Measured properties

| composition | volume of the conventional unit cell [Å³], experimental |
|---|---|
| GdOF (R-3m, hexagonal axes, Z = 6, powder, X-ray diffraction) | 249.1 |
| VFeH2O5 (P-1, Z = 2, diffraction) | 189.8 |
| RbSmO2 (R-3m, hexagonal axes, 12 atoms per cell, diffraction) | 218.8 |
| NiS2 (pyrite, Pa-3, 12 atoms per cell, powder, X-ray diffraction) | 183.4 |
| Cr2N (hexagonal, P-31m, Z = 3) | 90.26 |
| K3TaO8 (K3CrO8 type, I-42m, 24 atoms per cell) | 364.2 |
| SrN2 (I4/mmm, 6 atoms per cell, 298 K, powder X-ray diffraction) | 91.17 |
| CeB6 (D2_1, Pm-3m, Z = 1) | 70.8 |
| Pb3O4 (Pbam, Z = 4, 240 K, diffraction) | 509.8 |
| Na3VS3O (Cmc21, Z = 4, diffraction) | 677.7 |
| LiFeCr4O8 (A-site ordered cubic spinel, F-43m, Z = 4, ceramic, 300 K, powder XRD) | 566.7 |
| Bi2Te3 (trigonal, R-3m, hexagonal axes, Z = 3) | 504 |
| Na2Zn3Se4O12 (C2/c, 84 atoms per cell, 293 K, diffraction) | 1189 |
| TbBiPt (F-43m, 12 atoms per cell, powder X-ray diffraction) | 296.1 |
| Cr3Pt (Pm-3n, 8 atoms per cell, diffraction) | 104.6 |
| C8H16Au2N8Pt (P-1, 35 atoms per cell, 90 K, diffraction) | 378.5 |
| MgIn (β'', L10, P4/mmm, 2 atoms per cell, approximate composition, stable below about 300 C) | 45.98 |
| C8H3Cl3N2O2 (P-1, 36 atoms per cell, 174 K, diffraction) | 481.7 |
| UO2 (fcc, Fm-3m, Z = 4, 298 K) | 163.6 |
| GaTe (GaS type, P63/mmc, 8 atoms per cell) | 242.1 |
| LiV2O5 (Pnma, Z = 4, diffraction) | 373.2 |
| KH (rock salt, Fm-3m, 8 atoms per cell) | 186.3 |
| Ag7PSe6 (P213, 56 atoms per cell, 293 K, diffraction) | 1250 |
| Cs2ZrF6 (K2GeF6 type, P-3m1, Z = 1) | 178.3 |
| BaH2 (Pnma, Z = 4, diffraction) | 222.5 |
| CrB2 (P6/mmm, 3 atoms per cell) | 23.51 |
| Li (Im-3m, 2 atoms per cell, 77 K, diffraction) | 42.88 |
| H2C2O (P212121, 60 atoms per cell, 105 K, diffraction) | 556.4 |
| Au4Mn (tetragonal Ni4Mo-type, I4/m, Z = 2, X-ray diffraction) | 168.6 |
| K4Zr5O12 (P-3m1, 21 atoms per cell, diffraction) | 306.3 |
| CuAl2 (C16, I4/mcm, Z = 4, stable form) | 178.3 |
| AgC5O4N2H5 (C2/c, Z = 8, 296 K, diffraction) | 1457 |